Task: estimate the TASK result for LaFeO3 (Imma).
Answer: largest local magnetic moment (spin contribution) 4.114 μ_B
In the lab, LaFeO3 (Pnma) shows an ordered moment of 4.6 μB (for Fe).

Q: What does TASK give for AmCl3 (P63/m)?
A: The largest local magnetic moment (spin contribution) is 6.155 μ_B.

Q: What does HSE06 give for a (10-10) surface slab of Sr2NiCu (about 7 Å thick (on the ordered crystal's own axes), with Co for the outermost Cu)?
A: The largest local magnetic moment (spin contribution) is 2.078 μ_B.

Task: estimate the LAK result for NbVI6 (P-31m).
Answer: largest local magnetic moment (spin contribution) 2.479 μ_B

Task: estimate the PBEsol result for a neutral rhodium vacancy defect in ZrMnRh2 (P4/mmm) (32-atom cell) (remark: not the ground state; doubtful: the result may have an error that comes from the set-up or the analysis).
Answer: largest local magnetic moment (spin contribution) 3.803 μ_B

Q: What does r2SCAN give for Mn2O3 (R-3) (-3% biaxial strain in the (0001) plane)?
A: The largest local magnetic moment (spin contribution) is 4.680 μ_B.
When unstrained Mn2O3 (Pbca) is measured, the ordered moment is 4.2 μB (for Mn, 2 K, neutron powder diffraction).

Task: estimate the r2SCAN+D3(BJ) result for the (010) surface of HfNb2TiO8 (Cmm2) (10.1 Å film).
Answer: largest local magnetic moment (spin contribution) 0.605 μ_B

Task: estimate the PBEsol result for KCe2FeO6 (R-3) (remark: doubtful).
Answer: largest local magnetic moment (spin contribution) 3.628 μ_B

Task: estimate the MS-PBEl result for KNdO2 (R-3m).
Answer: largest local magnetic moment (spin contribution) 2.697 μ_B

Task: estimate the TM result for SrCu2SbF8 (P-1).
Answer: largest local magnetic moment (spin contribution) 0.423 μ_B

Task: estimate the HSE06 result for a phosphorus substitutional on oxygen in Sr2OBr2 (Ibam) (1 in 6) (remark: doubtful: differences from other cells or methods may come from unequal k-meshes, smearings or other settings).
Answer: largest local magnetic moment (spin contribution) 0.635 μ_B

Task: estimate the HSE06 result for TbAgTe2 (P-421m) (at 1 GPa).
Answer: largest local magnetic moment (spin contribution) 5.917 μ_B

Q: What does rev-vdW-DF2 give for Na2InNiF8 (P2/m)?
A: The largest local magnetic moment (spin contribution) is 0.792 μ_B.

Q: What does mBEEF give for RbTmO2 (R-3m)?
A: The largest local magnetic moment (spin contribution) is 1.935 μ_B.

Q: What does r2SCAN give for Rb2MgMnF6 (P4/mmm) (+1.5% biaxial strain in the (001) plane, other dimensions held) (remark: not the ground state)?
A: The largest local magnetic moment (spin contribution) is 4.623 μ_B, the elastic strain energy is 2.681 meV/atom and the average of the two in-plane principal stresses (tension taken as positive) is 2.466 GPa.

Task: estimate the LDA result for an antimony substitutional on tellurium in CsRbHgTe (F-43m) (1 in 8) (remark: doubtful: differences from other cells or methods may come from unequal k-meshes, smearings or other settings).
Answer: largest local magnetic moment (spin contribution) 0.850 μ_B

Task: estimate the r2SCAN result for PdNiF6 (R-3) (spins up-down-up-down).
Answer: largest local magnetic moment (spin contribution) 1.697 μ_B and relative energy E_rel (ferromagnetic start = 0) 2.090 meV per Ni atom

Q: What does HSE06 give for ScMnSnN (P-6m2)?
A: The largest local magnetic moment (spin contribution) is 4.229 μ_B.

Q: What does HSE06 give for the (110) surface plane of Cs2NaFeCl6 double perovskite (Fm-3m) (14.5 Å film)?
A: The largest local magnetic moment (spin contribution) is 4.192 μ_B.

Q: What does HSE06+D3(BJ) give for TiCl2I (Cmcm) (remark: doubtful: the cell's symmetry or starting geometry may have kept it from a lower structure)?
A: The largest local magnetic moment (spin contribution) is 0.216 μ_B.

Q: What does HSEsol give for Mg2FeO4 (Cmmm) (spins up-up-down)?
A: The largest local magnetic moment (spin contribution) is 2.047 μ_B.

Q: What does LDA give for Hf3ZrCu4 (P4/mmm) (remark: doubtful)?
A: The largest local magnetic moment (spin contribution) is 0.000 μ_B.

Task: estimate the HSE06+D3(BJ) result for ScV3O4Cl4 (Fmm2).
Answer: largest local magnetic moment (spin contribution) 1.657 μ_B

Task: estimate the HISS result for DyHO2 (P21/m).
Answer: largest local magnetic moment (spin contribution) 4.928 μ_B
In the lab, it shows an ordered moment of 9.4 μB (monoclinic, for Dy, 4.2 K).

Q: What does LAK give for KCrO2 (C2/m)?
A: The largest local magnetic moment (spin contribution) is 2.846 μ_B.

Q: What does r2SCAN+rVV10 give for Rb2FeI4 (P21)?
A: The largest local magnetic moment (spin contribution) is 3.512 μ_B.

Q: What does r2SCAN give for Cr2InGaO6 (Pm) (on the lattice of Mo2InGaO6)?
A: The largest local magnetic moment (spin contribution) is 2.654 μ_B.

Q: What does HSE06 give for the (110) surface of CsUAgSe3 (Cmcm) (4.0 Å film)?
A: The largest local magnetic moment (spin contribution) is 2.029 μ_B.

Task: estimate the HSEsol result for L12 CrPt3 (Pm-3m).
Answer: largest local magnetic moment (spin contribution) 3.374 μ_B
Measurements on CrPt3 (Pm-3m) find an ordered moment of 2.22 μB (for Cr, 300 K, ordered alloy).

Q: What does LDA give for C12H16Cl2CuN4O8 (P-1)?
A: The largest local magnetic moment (spin contribution) is 0.000 μ_B.

Task: estimate the LDA result for Cs2RuCl2Br4 (I4/mmm).
Answer: largest local magnetic moment (spin contribution) 1.401 μ_B

Q: What does N12 give for ZnMoF6 (R-3)?
A: The largest local magnetic moment (spin contribution) is 1.663 μ_B.